Computed values

r2SCAN gives a neutral oxygen-site vacancy in BaAcGaO4 [I4mm] a change of the net moment by a vacancy of 0.00 μB.

PBE gives CsCuMn3S4 [Ima2] a calculated least direct gap of 1.04 eV.

r2SCAN gives ThHf(CN2)N2 [Cmcm] a density of 8.34 g/cm³, an energy above competing phases of 55 meV/atom and a cohesive energy of 6.91 eV/atom.

PBEsol gives Y2LuB6 [R-3m] a transverse speed of sound in a polycrystal of 4.997 km/s and an elastic Debye temperature of 722.6 K.

r2SCAN predicts that rhombohedral bismuth has a volume of 36.7 Å³/atom. Experimentally, it has a volume of 34.99 Å³/atom (4 K, diffraction).

PBE+D3(BJ) predicts that a sheet of Zn2PI (two layers, parallel, I over P) has a binding energy of the two layers of 0.228 J/m².

PBEsol predicts that RbCu3O2 [C2/c] has a magnetic moment of 0.00 μB/atom.

r2SCAN gives lutetium oxide [R-3] a density of 9.47 g/cm³ and a cohesive energy of 7.27 eV/atom. Experiment gives Lu2O3 (phase not stated) a density of 9.42 g/cm³ (cubic).